First-principles data

Task: estimate the r2SCAN+D4 result for cubic bismuth cadmium sulfide (Bi₂CdS₄) (Fd-3m, no. 227).
Answer: net magnetic moment μ 0.00 μB/atom

Q: What does HSE06 give for monoclinic Cs₄SnTe₂Se (Cm, no. 8)?
A: The theoretical min. direct gap is 2.64 eV.

Q: What does rev-vdW-DF2 give for tetragonal Na-Sn compound NaSn (P4/mmm, no. 123) (at the lattice parameters of NaBi)?
A: The mean Fermi speed is 9.641 10⁵ m/s.

Task: estimate the r2SCAN result for tetragonal nickel tin telluride (Ni₉Sn₂Te₂) (I4mm, no. 107).
Answer: density ρ 9.12 g/cc, energy above the lowest-energy combination of other phases 27 meV per atom, atomization energy per atom 4.21 eV/atom and N(EF) 0.45 per eV per atom

Q: What does r2SCAN+U give for rhombohedral nickel chromium fluoride (NiCrF₆) (R-3, no. 148)?
A: The density ρ is 3.99 g/cc and the energy above the lowest-energy combination of other phases is -31 meV per atom.

Q: What does r2SCAN give for Cs2RbScBr6 (Fm-3m)?
A: The density ρ is 3.61 g/cc, the energy above the lowest-energy combination of other phases is 22 meV per atom and the atomization energy per atom is 3.44 eV/atom.

Task: estimate the PBEsol result for hexagonal magnesium zinc selenide (MgZnSe₂) (P6₃mc, no. 186).
Answer: average volume per atom 24.3 Å^3/atom

Task: estimate the r2SCAN result for rhombohedral barium iron ruthenium oxide (Ba₃Fe₂RuO₉) (R3m, no. 160).
Answer: density ρ 6.33 g/cc, energy above the lowest-energy combination of other phases 13 meV per atom and atomization energy per atom 5.36 eV/atom

Q: What does PBEsol, at 300 K with vibrations give for tetragonal uranium osmium carbide (U₂OsC₂) (I4/mmm, no. 139)?
A: The PBEsol volume at 300 K including vibrational effects is 14.49 Å^3/atom.

Task: estimate the r2SCAN result for tetragonal thallium tetrafluoroborate (I4₁/amd, no. 141) (remark: without LO-TO splitting).
Answer: ω_max(Γ) 1042 cm⁻¹

As measured, CaIr2B2 (Fddd) has a volume of 14.59 Å³/atom (diffraction).
Q: What does r2SCAN give for orthorhombic calcium iridium boride (CaIr₂B₂) (Fddd, no. 70)?
A: The average volume per atom is 14.7 Å^3/atom.

Task: estimate the r2SCAN result for LiBO2 (Cmc21).
Answer: energy above the lowest-energy combination of other phases 22 meV per atom

In the lab, CuZn (Pm-3m) shows a volume of 12.77 Å³/atom (diffraction).
Q: What does r2SCAN give for beta-brass (CuZn) (Pm-3m)?
A: The average volume per atom is 12.4 Å^3/atom.

Task: estimate the PBEsol result for trigonal molybdenum vanadium carbide (MoVC₂) (P-3m1, no. 164).
Answer: resistivity–mean free path product in the basal plane 7.272 10⁻¹⁶ Ω m² and bulk resistivity × MFP, c direction 7.254 10⁻¹⁶ Ω m²

Task: estimate the r2SCAN, from the optical spectrum result for tetragonal thallium lutetium telluride (TlLu₂Te₆) (I4/mmm, no. 139).
Answer: Drude plasma energy ħω_p 5.83 eV

Task: estimate the LDA result for a sheet of rhombohedral Pt₃Se₄S₂ (R3, no. 146) (2-layer).
Answer: energy of cleavage 0.39 J/m²